Laboratory data

Q: What conventional cell volume has been measured for Sr6GaN5 (P63/mcm, Z = 2, 173 K, diffraction)?
A: 500 Å³.

Task: give the experimental result for TbAsO4 (I41/amd, Z = 4, diffraction).
Answer: conventional cell volume 318 Å³